Calculations on FrSc5Se8 (space group C2/m) with r2SCAN+rVV10 yield an E$_{f}$ of -2.0 eV atom⁻¹.
Calculations on CaCo$_{5}$P$_{3}$ (space group Cmcm, no. 63) with DFT-r2SCAN yield an E$_{f}$ of -0.6 eV atom⁻¹.
Calculations on Mo$_{4}$Nb$_{3}$W$_{2}$ (space group P$\bar{3}$m1, no. 164) with MACE-MPA-0 (machine-learned potential) yield an incompressibility of 305 GPa.
Calculations on AuInTe$_{2}$ (space group I$\bar{4}$2m, no. 121) (absolute temperature 300 K) with r2SCAN+rVV10 yield a lattice thermal conductivity along the a axis within a single 100 nm grain of 1.8 W/m-K, a b-axis κ$_{ph}$ within one 100 nm crystallite of 1.8 W/m-K and a single-grain lattice thermal conductivity κ$_{l}$ (c axis, 100 nm grain) of 0.41 W/m-K.
With DFT-PBEsol, we obtain for the (101) surface of Ti3Pd2 (space group P4/mmm) (5.6 Å film) (remark: doubtful) an electronic density of states near the Fermi level (within about 0.2 eV) of 1.228 states/eV per atom.
With DFT-r2SCAN, we obtain for SrZn2P2 (space group P-3m1) a principal EFG component V$_{zz}$ at the Sr site of -1.58 ×10²¹ V/m², a Sr quadrupolar asymmetry parameter η$_{Q}$ of 0.00, a magnitude of C$_{Q}$(Sr) of 11.6 MHz, a highest zero-field quadrupole resonance frequency of the Sr nuclei of 1.94 MHz, a principal EFG component V$_{zz}$ at the Zn site of 1.28 ×10²¹ V/m² and a Zn quadrupolar asymmetry parameter η$_{Q}$ of 0.00.
Calculations on cubic perovskite BaNbO$_{3}$ (space group Pm$\bar{3}$m, no. 221) with DFT-PBEsol yield a volume per atom of 13 Å^3/atom. Measurements on it find a volume of 13.18 Å³/atom (diffraction).
With DFT-r2SCAN, we obtain for BaGa2Al2 (space group P4/nmm) a principal EFG component V$_{zz}$ at the Ba site of 3.59 ×10²¹ V/m², a Ba quadrupolar asymmetry parameter η$_{Q}$ of 0.00, a magnitude of C$_{Q}$(Ba) of 20.5 MHz and a highest zero-field quadrupole resonance frequency of the Ba nuclei of 10.3 MHz.
With DFT-r2SCAN, we obtain for Gd$_{5}$Ir$_{2}$ (space group C2/c, no. 15) an incompressibility of 64 GPa.
Calculations on cubic Laves phase Fe$_{2}$Lu with DFT-r2SCAN yield a mean Bader effective charge Q$_{B}$ of Lu of 1.35 e and a mean Bader effective charge Q$_{B}$ of Fe of -0.67 e.
With DFT-r2SCAN, we obtain for ZnP2O6 (space group Cc) (remark: signs depend on the cell's orientation) a SHG tensor component d$_{13}$ of 0.38 pm/V, a SHG tensor component d$_{11}$ of -0.34 pm/V, a SHG tensor component d$_{32}$ of 0.09 pm/V, a SHG tensor component d$_{33}$ of 0.07 pm/V, a SHG tensor component d$_{31}$ of -0.03 pm/V and a SHG tensor component d$_{12}$ of 0.00 pm/V.
Calculations on Co$_{3}$PdZr$_{8}$ (space group C222, no. 21) with DFT-r2SCAN yield a mean Bader effective charge Q$_{B}$ of Zr of 0.86 e, a mean Bader effective charge Q$_{B}$ of Co of -1.67 e and a mean Bader effective charge Q$_{B}$ of Pd of -1.85 e.
With DFT-r2SCAN, we obtain for CuScSrTe$_{3}$ (space group Pnma, no. 62) a total magnetic moment per atom of 0.0 Bohr magnetons per atom.
With DFT-r2SCAN, we obtain for Mg2Au2Bi (space group P4/mbm) a calculated E$_{g}$ (with SOC) of 0.00 eV.
Calculations on BiNaO$_{6}$Tc$_{2}$ (210) (space group Pmn2$_{1}$, no. 31) with r2SCAN+rVV10 yield a surface formation energy of 1.5 J/m².
Calculations on MnNb$_{7}$ (space group I4/mmm, no. 139) with PET-OMat-S (machine-learned potential) yield a lowest Γ-point phonon frequency excluding acoustic modes (imaginary reported as negative) of 102.9 cm^-1.